crystal	symmetry	theory	result	experiment
CuMg(SeO₄)₂	P2₁/c, no. 14	DFT (r2SCAN)	calculated smallest valence-to-conduction band separation at the same k-point 1.83 eV	-
Ba₃Lu₂O₆	I4/mmm, no. 139	GW (G0W0@r2SCAN)	calculated smallest valence-to-conduction band separation at the same k-point 4.11 eV; quasi-particle pole strength at the valence band top 0.76; QP weight at the CBM 0.83; calculated band gap with SOC 4.11 eV; calculated direct band gap with SOC 4.11 eV	-
Zn4Te3Se	Pmm2	HSE06+D3	calculated smallest valence-to-conduction band separation at the same k-point 2.11 eV; calculated band gap with SOC 1.87 eV; D_calc 5.75 g/cm3; formation energy ΔE_cp relative to the most competing phases 14 meV atom⁻¹	-
RbMnOsO₆	P312, no. 149	hybrid DFT (HSE06)	calculated smallest valence-to-conduction band separation at the same k-point 1.81 eV	-
ordered W₀.₅Mo₀.₅S₂	Pmma, no. 51	HSE06+D3	calculated smallest valence-to-conduction band separation at the same k-point 1.97 eV; calculated band gap with SOC 1.20 eV; D_calc 6.76 g/cm3; formation energy ΔE_cp relative to the most competing phases -2 meV atom⁻¹	W0.5Mo0.5S2 (alloy, P63/mmc): smallest direct gap = 1.92 eV (80 K, reflectance), band gap = 1.4 eV (photoluminescence at ambient conditions)
Ga5O3(BO3)3	R-3c	hybrid DFT (HSE06)	calculated smallest valence-to-conduction band separation at the same k-point 5.66 eV; calculated band gap with SOC 5.58 eV; D_calc 5.13 g/cm3; formation energy ΔE_cp relative to the most competing phases 100 meV atom⁻¹	-
KNaMg₂H₂F₄	Cmmm, no. 65	hybrid DFT (HSE06)	calculated smallest valence-to-conduction band separation at the same k-point 6.95 eV	-
FrGaSe2	C2/c	hybrid DFT (HSE06)	calculated smallest valence-to-conduction band separation at the same k-point 3.41 eV; calculated band gap with SOC 3.32 eV; calculated direct band gap with SOC 3.32 eV	-
Mg₃VI₈	R-3m, no. 166	hybrid DFT (HSE06)	calculated smallest valence-to-conduction band separation at the same k-point 3.83 eV; calculated band gap with SOC 3.78 eV	-
ordered Sn₀.₅Ge₀.₅O₂	Cmmm, no. 65	GW (G0W0@r2SCAN)	calculated smallest valence-to-conduction band separation at the same k-point 3.50 eV; quasi-particle pole strength at the valence band top 0.78; QP weight at the CBM 0.84; calculated band gap with SOC 3.51 eV; calculated direct band gap with SOC 3.51 eV	-
LaNiF₆	R-3, no. 148	HSEsol	calculated smallest valence-to-conduction band separation at the same k-point 3.28 eV; D_calc 5.66 g/cm3; formation energy ΔE_cp relative to the most competing phases 39 meV atom⁻¹	-
BaSiSe₃	P2₁/c, no. 14	hybrid DFT (HSE06)	calculated smallest valence-to-conduction band separation at the same k-point 3.29 eV; calculated band gap with SOC 3.20 eV	-
BaLa₂Te₄	Cmcm, no. 63	hybrid DFT (HSE06)	calculated smallest valence-to-conduction band separation at the same k-point 1.57 eV; calculated band gap with SOC 1.08 eV; calculated direct band gap with SOC 1.46 eV	-
KB3N2H12	Cmcm	hybrid DFT (HSE06)	calculated smallest valence-to-conduction band separation at the same k-point 6.72 eV; calculated band gap with SOC 6.72 eV	-
Mg₂B₂O₅	P2₁/c, no. 14	hybrid DFT (HSE06)	calculated smallest valence-to-conduction band separation at the same k-point 7.30 eV; calculated band gap with SOC 7.25 eV	-
C₆H₈ClNO₃	P2₁/c, no. 14	hybrid DFT (HSE06)	calculated smallest valence-to-conduction band separation at the same k-point 4.20 eV; calculated band gap with SOC 4.16 eV	-
C15H17N3O3S	P-1	hybrid DFT (HSE06)	calculated smallest valence-to-conduction band separation at the same k-point 2.85 eV; calculated band gap with SOC 2.72 eV	-
TaBr₂F₂	Immm, no. 71	hybrid DFT (HSE06)	calculated smallest valence-to-conduction band separation at the same k-point 3.22 eV; calculated band gap with SOC 3.01 eV; calculated direct band gap with SOC 3.17 eV	-
PaNCl	Pmmn, no. 59	hybrid DFT (HSE06)	calculated smallest valence-to-conduction band separation at the same k-point 1.51 eV	-
LiBa2Al(CN2)4	P212121	hybrid DFT (HSE06)	calculated smallest valence-to-conduction band separation at the same k-point 5.57 eV; calculated band gap with SOC 5.44 eV	-
K₂Mg₂TeO₆	C2/m, no. 12	hybrid DFT (HSE06)	calculated smallest valence-to-conduction band separation at the same k-point 5.27 eV; calculated band gap with SOC 4.96 eV; calculated direct band gap with SOC 5.27 eV	-
Cr₈O₂₁	P-1, no. 2	hybrid DFT (HSE06)	calculated smallest valence-to-conduction band separation at the same k-point 2.69 eV	-
AsO2	C2/c	hybrid DFT (HSE06)	calculated smallest valence-to-conduction band separation at the same k-point 3.54 eV; calculated band gap with SOC 3.52 eV	-
Cs₃U₃SnS₈	R-3m, no. 166	hybrid DFT (HSE06)	calculated smallest valence-to-conduction band separation at the same k-point 0.88 eV	-